Rh₂SiP₂ (P6₃/mmc, hexagonal) was studied in r2SCAN, where its cell volume per atom equals 15.1 Å³/atom.

V₂Pd₂Ga (I4/mmm, tetragonal) was studied in PBE, from the Fermi surface, where its mean intraband plasma frequency equals 4.00 eV.

CaZnO₂ (I4₁/amd, tetragonal) was studied in SevenNet-0 (machine-learned potential), where its minimum optical phonon frequency ω_min at the Γ point (imaginary modes negative) equals -117.3 cm⁻¹.

K₂LiAlSb₂ (Ibam, orthorhombic) was studied in PBE, where its mass density equals 3.21 g/cm^3, its energy above the lowest-energy combination of other phases equals -68 meV per atom and its cohesion energy equals 2.56 eV per atom.

Th₂ScSi₆ (P6/mmm, hexagonal) was studied in r2SCAN, where its total magnetic moment per atom equals 0.00 μB per atom.

Within r2SCAN, Mn₂Sb₂Te₅ (P6₃/mmc, hexagonal) is found to have a formation energy per atom of -0.31 eV per atom.

As measured, Si2N2O (Cmc21) has a volume of 11.82 Å³/atom (diffraction). sinoite (Si₂N₂O) was studied in PBE, where its cell volume per atom equals 12.2 Å³/atom.

Within a learned potential, harmonic, on a structure that the potential relaxed and DFT didn't, KYTe₂ (R3̄m, rhombohedral) (element: Te) is found to have a wavenumber of the lowest-lying q = 0 optical phonon computed with an ML potential (negative for an unstable mode) of 96 cm⁻¹, a highest zone-centre mode wavenumber from an ML force field neglecting LO/TO splitting of 192 cm⁻¹, a lowest phonon frequency at cell-doubling wavevectors from a machine-learning potential (negative if imaginary) of 34 cm⁻¹, a largest imaginary phonon frequency from a machine-learning potential (given as negative, 0 if none) of 0 cm⁻¹, a highest phonon frequency from a machine-learned interatomic potential of 202 cm⁻¹ and a ⟨ω_ph⟩ (ML potential) of 110 cm⁻¹.

Experimentally, GaS (P63/mmc) has a band gap of 2.53 eV. Within HSE06, beta-GaS is found to have a calculated band gap of 2.56 eV.

TcRhGeAs (P2₁/m, monoclinic) was studied in PBEsol, where its mass density equals 9.64 g/cm^3 and its electronic DOS g(E_F) equals 0.51 per eV per atom.

Heusler Co₂NbSn was studied in r2SCAN+rVV10, where its formation energy per atom equals -0.16 eV per atom.

Within PBEsol, cassiterite (SnO₂) (at p = 6 GPa) is found to have a relative volume change of -2.928 %.

Within r2SCAN, KSrRu₂O₆ (I4/mmm, tetragonal) (remark: the magnetic order is undecided) is found to have a maximum local magnetic moment of 1.32 Bohr magnetons, a magnetisation μ_0M of 0.48 T, a spin polarization ratio at the Fermi energy (absolute value) of 89 % and a lowest energy among non-FM spin configurations, referenced to FM of 2 meV per magnetic atom.

Experiment gives Pt (Fm-3m) a bulk modulus of 278 GPa. Pt (Fm3̄m, cubic) was studied in EAM (force field), where its B_0 equals 281 GPa.

Within AM05, the neutral hydrogen interstitial (Hᵢ) in Si₇Ge₆Sn (Cm, monoclinic) (supercell of 42 atoms) (remark: doubtful) is found to have a net spin magnetisation per cell of 0.347 Bohr magnetons and a highest spin magnetic moment among all atomic sites of 0.079 Bohr magnetons.

Within r2SCAN, RbBa₂SbS₅ (I4/mcm, tetragonal) is found to have a formation energy per atom of -1.42 eV per atom.

Within r2SCAN+rVV10, Tl₂TiS₂ (P3̄m1, trigonal) is found to have a formation energy per atom of -0.93 eV per atom.

In experiments on ZrAl (Cmcm), the formation enthalpy is -106 kJ/mol (Knudsen effusion). B33 ZrAl was studied in the RPA on formation and cohesion (on PBEsol's orbitals) (remark: from hcp Zr), where its RPA energy of formation ΔE_f equals -0.50 eV per atom.

ZrAsS (Immm, orthorhombic) was studied in r2SCAN, where its mass density equals 5.67 g/cm^3 and its electronic DOS g(E_F) equals 0.198 per eV per atom.

Measurements on NdFeO3 (Pnma) find a volume of 11.82 Å³/atom (293 K, diffraction). neodymium orthoferrite (NdFeO₃) was studied in r2SCAN+U, where its cell volume per atom equals 11.9 Å³/atom.

Measurements on Ca2FeMoO6 (P21/c) find an ordered moment of 4 μB (for Fe, neutron diffraction) and a saturation moment per atom of 0.37 μB (monoclinic double perovskite, ceramic, SQUID magnetometry). double perovskite Ca₂FeMoO₆ was studied in r2SCAN, where its maximum local magnetic moment equals 3.72 Bohr magnetons, its magnetisation μ_0M equals 0.41 T, its spin polarization ratio at the Fermi energy (absolute value) equals 100 % and its lowest energy among non-FM spin configurations, referenced to FM equals 37 meV per magnetic atom.

Within r2SCAN+rVV10, KPdIO₅ (Imma, orthorhombic) is found to have a total magnetic moment per atom of 0.00 μB per atom.

Within r2SCAN+rVV10, Li₃FeN₂ (Ibam, orthorhombic) is found to have a mass density of 3.19 g/cm^3, an energy above the lowest-energy combination of other phases of -87 meV per atom and a cohesion energy of 3.82 eV per atom.

Na₂SrCuF₇ (Cmmm, orthorhombic) was studied in r2SCAN, where its mass density equals 3.69 g/cm^3, its energy above the lowest-energy combination of other phases equals 4 meV per atom and its cohesion energy equals 4.16 eV per atom.

A 2D sheet of NbWN₂I₂ (Cm, monoclinic) (layer number N = 1) was studied in LDA (remark: doubtful: the cells may differ in a second way, such as a distortion that only some of them made, so their differences needn't come from the stated change), where its cleavage energy E_cl equals 0.01 J m⁻².

Within r2SCAN, hexagonal antiperovskite NaBa₃N is found to have a mass density of 3.41 g/cm^3, an energy above the lowest-energy combination of other phases of -29 meV per atom, a cohesion energy of 2.79 eV per atom and an electronic DOS g(E_F) of 0.68 per eV per atom.

Within r2SCAN+rVV10, CaI₂ (Pnnm, orthorhombic) is found to have a total magnetic moment per atom of 0.00 μB per atom.

Fe₃CoAl₂ (P3̄m1, trigonal) was studied in r2SCAN, where its mass density equals 6.51 g/cm^3, its cohesion energy equals 4.53 eV per atom and its electronic DOS g(E_F) equals 0.646 per eV per atom.

YInN2 (P-4m2) was studied in GW (G₀W₀@PBE), where its calculated band gap equals 1.27 eV.

PbV₃O₆(PO₄) (Pna2₁, orthorhombic) was studied in HSE06, where its maximum local magnetic moment equals 0.74 Bohr magnetons, its magnetisation μ_0M equals 0.11 T and its lowest energy among non-FM spin configurations, referenced to FM equals 0.0 meV per magnetic atom.

ScCuPb (F4̄3m, cubic) was studied in r2SCAN, where its cell volume per atom equals 20.8 Å³/atom.

A 2D sheet of Bi₂Se₃ (bilayer, 0° twist, Se over deeper-lying Se) was studied in LDA, where its binding energy per unit area between the two layers equals 0.289 J m⁻².